First-principles data

formula	symmetry	system	method	computed band-gap energy [eV]	measured
tetragonal MoO2	-	-0.75% biaxial strain in the (110) plane	HSE06	0.00	-
tetragonal SnLa5Sb4	I4/m	-	r2SCAN+rVV10	0.00	-
monoclinic CuRuNbTa	P2/m	-	r2SCAN+rVV10	0.00	-
monoclinic Zn2Ag4F9	C2/c	-	HSE06	0.00	-
beta-MgAgSb	P4/nmm	-	r2SCAN	0.00	MgAgSb (I-4c2): band gap 0.16 eV (estimate from experiment)
monoclinic Cr2Nb2Ti3	C2/m	on the lattice of Ti3Nb2Mo2	HSE06	0.00	-
tetragonal TiHf2O6	P4_2/mnm	-	r2SCAN	3.07	-
orthorhombic HgGdCsTe3	Cmcm	-	HSE06	1.75	-